[r²SCAN] orthorhombic TiMoN₂ (Pmm2): compression modulus = 334 GPa
[r²SCAN] monoclinic NaSi₂As₂ (C2/m): compression modulus = 46 GPa
[r²SCAN+rVV10] CsI2Br (Pnma): compression modulus = 12 GPa
[GGA-PBEsol] tetragonal MgZnO₂ (P4̄m2), -1% biaxial strain in the (100) plane: compression modulus = 138 GPa
[GGA-PBEsol] KNaF2 (P4/mmm): compression modulus = 39 GPa
[GGA-PBEsol] tetragonal TiSi₃C₄ (P4̄m2), +1% biaxial strain in the (001) plane: compression modulus = 196 GPa
[GGA-PBEsol] tetragonal ZrWTi₂C₄ (I4̄m2): compression modulus = 290 GPa
[r²SCAN] rhombohedral LaEuHf₂N₄ (R3̄m): compression modulus = 187 GPa
[DFT-LDA] fluorite-type strontium chloride: compression modulus = 44 GPa; vs experiment: bulk modulus = 32.83 GPa (fluorite, 300 K, isothermal, from single-crystal constants, pulse ultrasonic elastic constants)
[GGA-PBEsol] CoRuAl2 (P4/mmm), 1 + 1 superlattice: compression modulus = 203 GPa
[r²SCAN] tetragonal VCoAl₅ (P4/mmm): compression modulus = 120 GPa
[GGA-PBEsol] YB6 (Pm-3m): compression modulus = 178 GPa; vs experiment: bulk modulus = 165.9 GPa (cubic CaB6-type, 300 K, synchrotron X-ray diffraction in diamond anvil cell)
[r²SCAN] corundum-type indium oxide: compression modulus = 176 GPa; vs experiment: bulk modulus = 215.1 GPa (hexagonal)
[GGA-PBE] cubic Al₄Sb₃P (P4̄3m): compression modulus = 56 GPa
[PW91] rock-salt SnAs (Fm-3m): compression modulus = 65 GPa
[GGA-PBEsol] tetragonal SrRu₂P₂ (I4/mmm): compression modulus = 95 GPa